Formula & Symmetry & System & Theory & Result & measured \\
\hline
tetragonal HfInTiZn & No. 99 & +2.4% biaxial strain in the (001) plane & PBEsol+DMFT & Sommerfeld coefficient γ 12.508 mJ/(mol K²) & - \\
tetragonal Pt₂RuZr₃ & No. 123 & - & PBEsol+DMFT & Sommerfeld coefficient γ 11.610 mJ/(mol K²) & - \\
NbB2 & P63/mmc & - & PBEsol+DMFT & Sommerfeld coefficient γ 0.687 mJ/(mol K²) & NbB2 (P6/mmm): Sommerfeld coefficient 2.22 mJ/(mol K²) (roughly, below 10 K, by relaxation calorimetry, on a polycrystal) \\
Mg2MnVN4 & Pmn21 & - & DFT (r2SCAN) & E above hull 93 meV/atom; cohesive energy (E_coh) 4.75 eV per atom; electronic DOS g(E_F) 0.17 per eV per atom; Sommerfeld constant without mass enhancement 3.20 mJ/(mol K²); D_calc 3.72 g/cm3 & - \\
La3AsS2 & Immm & - & r2SCAN+rVV10 & E above hull 0.0 meV/atom; cohesive energy (E_coh) 5.93 eV per atom; electronic DOS g(E_F) 0.43 per eV per atom; Sommerfeld constant without mass enhancement 6.06 mJ/(mol K²); D_calc 5.77 g/cm3 & - \\
TiV5 & C2/m & - & DFT (r2SCAN) & E above hull 11 meV/atom; cohesive energy (E_coh) 4.67 eV per atom; electronic DOS g(E_F) 0.89 per eV per atom; Sommerfeld constant without mass enhancement 12.54 mJ/(mol K²); D_calc 5.81 g/cm3 & - \\
BaLaPt2Sb2 & P-3m1 & - & r2SCAN+rVV10 & E above hull 0.0 meV/atom; cohesive energy (E_coh) 5.27 eV per atom; electronic DOS g(E_F) 0.26 per eV per atom; Sommerfeld constant without mass enhancement 3.66 mJ/(mol K²); D_calc 9.20 g/cm3; ΔH_f (incl. SOC) -1.196 eV per atom & - \\
CoNi2 & I41/amd & - & DFT (r2SCAN) & E above hull 13 meV/atom; cohesive energy (E_coh) 4.68 eV per atom; electronic DOS g(E_F) 0.78 per eV per atom; Sommerfeld constant without mass enhancement 5.55 mJ/(mol K²); D_calc 9.20 g/cm3 & - \\
tetragonal Co₈Ti & No. 139 & - & PBEsol+DMFT & Sommerfeld coefficient γ 101.16 mJ/(mol K²) & - \\
orthorhombic AuIn₂Se & No. 36 & - & r2SCAN+rVV10 & E above hull 53 meV/atom; cohesive energy (E_coh) 3.36 eV per atom; electronic DOS g(E_F) 0.15 per eV per atom; Sommerfeld constant without mass enhancement 1.44 mJ/(mol K²); D_calc 8.18 g/cm3; ΔH_f (incl. SOC) -0.413 eV per atom & - \\
monoclinic Al₆Co₃Cu₂Ir₃ & No. 6 & - & PBEsol+DMFT & Sommerfeld coefficient γ 38.22 mJ/(mol K²) & - \\
rhombohedral ordered Mo₁.₅W₁.₅Si & No. 155 & 1 + 1 superlattice & PBEsol+DMFT & Sommerfeld coefficient γ 4.464 mJ/(mol K²) & - \\
rhombohedral RhTi₃Zr₂ & No. 166 & - & DFT (r2SCAN) & E above hull 0.0 meV/atom; cohesive energy (E_coh) 5.51 eV per atom; electronic DOS g(E_F) 1.13 per eV per atom; Sommerfeld constant without mass enhancement 16.02 mJ/(mol K²); D_calc 6.48 g/cm3 & - \\
rhombohedral CoMg₁₅O₁₆ & No. 166 & - & r2SCAN+U, quasi-harmonic to first order, at constant pressure, with the electrons' part, if any & constant-pressure heat capacity C_p at 300 K calculated with r2SCAN+U 608 J/(mol K) & - \\
monoclinic CoNiS₂Sb₂ & No. 4 & - & DFT (r2SCAN) & E above hull 20 meV/atom; cohesive energy (E_coh) 3.74 eV per atom; electronic DOS g(E_F) 0.17 per eV per atom; Sommerfeld constant without mass enhancement 2.46 mJ/(mol K²); D_calc 6.87 g/cm3; ΔH_f (incl. SOC) -0.342 eV per atom & - \\
cubic iron monoaluminide (FeAl) & No. 221 & - & PBEsol+DMFT & Sommerfeld coefficient γ 11.276 mJ/(mol K²) & - \\
trigonal PtRh₂Sr₆ & No. 162 & - & DFT (r2SCAN) & E above hull 62 meV/atom; cohesive energy (E_coh) 3.35 eV per atom; electronic DOS g(E_F) 0.45 per eV per atom; Sommerfeld constant without mass enhancement 9.45 mJ/(mol K²); D_calc 4.73 g/cm3; ΔH_f (incl. SOC) -0.296 eV per atom & - \\
hexagonal Fe₃Si₂Sr & No. 194 & - & DFT (r2SCAN) & E above hull 22 meV/atom; cohesive energy (E_coh) 4.49 eV per atom; electronic DOS g(E_F) 0.46 per eV per atom; Sommerfeld constant without mass enhancement 6.54 mJ/(mol K²); D_calc 5.12 g/cm3 & - \\
monoclinic As₇Ge₄InRb₂ & No. 8 & - & r2SCAN, harmonic & band-edge frequency ratio f_upper/f_lower of the first phononic bandgap calculated with r2SCAN (1 if no gap exists) 1.04; zero-point vibrational energy (ZPVE) from the r2SCAN meta-GGA 27.1 meV/atom; harmonic vibrational entropy at 298 K from r2SCAN 546 J/(mol K) & - \\
tetragonal ScTc₂U & No. 123 & - & DFT (r2SCAN) & E above hull 77 meV/atom; cohesive energy (E_coh) 5.75 eV per atom; electronic DOS g(E_F) 0.82 per eV per atom; Sommerfeld constant without mass enhancement 7.76 mJ/(mol K²); D_calc 11.06 g/cm3; ΔH_f (incl. SOC) -0.309 eV per atom & - \\
monoclinic Cs₂S₃Si & No. 12 & - & r2SCAN+rVV10 & heat capacity C_v at 50 K 62.4 J/(mol K); heat capacity C_v at 100 K 93.6 J/(mol K); heat capacity C_v at 200 K 121.8 J/(mol K); heat capacity C_v at 298 K 134.4 J/(mol K); heat capacity C_v at 600 K 145.2 J/(mol K); heat capacity C_v at 1000 K 148.2 J/(mol K) & - \\
orthorhombic Al₅Co₆V & No. 65 & - & DFT (r2SCAN) & E above hull 13 meV/atom; cohesive energy (E_coh) 4.74 eV per atom; electronic DOS g(E_F) 0.35 per eV per atom; Sommerfeld constant without mass enhancement 9.8 mJ/(mol K²); D_calc 6.48 g/cm3 & - \\
monoclinic Ag₂CdSSnTe₃ & No. 8 & - & r2SCAN+rVV10 & heat capacity C_v at 50 K 100.8 J/(mol K); heat capacity C_v at 100 K 153.6 J/(mol K); heat capacity C_v at 200 K 184.8 J/(mol K); heat capacity C_v at 298 K 192.8 J/(mol K); heat capacity C_v at 600 K 197.6 J/(mol K); heat capacity C_v at 1000 K 199.2 J/(mol K) & - \\
monoclinic In₃S₅Tl & No. 12 & - & DFT (r2SCAN) & heat capacity C_v at 50 K 78.3 J/(mol K); heat capacity C_v at 100 K 140.4 J/(mol K); heat capacity C_v at 200 K 193.5 J/(mol K); heat capacity C_v at 298 K 209.7 J/(mol K); heat capacity C_v at 600 K 220.5 J/(mol K); heat capacity C_v at 1000 K 223.2 J/(mol K) & - \\